formula & symmetry & case & functional & ε(0) & measured \\
\hline
ZrGe7O16 & Immm & - & DFT-HSE06 & 25 & - \\
wurtzite BP & P63mc & -3.6% uniaxial strain along [0001] & DFT-r2SCAN & 9 & unstrained BP (F-43m): static permittivity 11 \\
triclinic BiTiNbO$_{6}$ & P1, triclinic & - & DFT-r2SCAN & 38 & - \\
rhombohedral lutetium sulfide & R-3, rhombohedral & - & DFT-r2SCAN & 14 & - \\
rhombohedral NaAgF$_{6}$ & R-3, rhombohedral & +2% [1-100] uniaxial strain, lateral dimensions fixed & DFT-PBEsol & 5 & - \\
monoclinic Mg$_{2}$BN$_{2}$Br & C2/c, monoclinic & - & DFT-r2SCAN & 9 & - \\
orthorhombic NiScAlO$_{4}$ & Imma, orthorhombic & - & r²SCAN+U and HSE06 & 11 & - \\
BeNaAgSiSe4 & I-4 & - & DFT-PBEsol & 10 & - \\
tetragonal MgGa$_{2}$SiN$_{4}$ & I-42m, tetragonal & - & r²SCAN+D3(BJ)-ATM & 9 & - \\
hexagonal NaAlAsH & P6$_{3}$mc, hexagonal & +2% [11-20] uniaxial strain, lateral dimensions fixed & DFT-PBEsol & 12 & - \\
orthorhombic manganese niobate & Pbcn, orthorhombic & - & RPBE & 32 & static permittivity 20.9 (ceramic, at 6.8 GHz) \\
cubic Ba$_{2}$ZrPbO$_{6}$ & Fm-3m, cubic & +1% [111] uniaxial strain, lateral dimensions fixed & DFT-PBEsol & 56 & - \\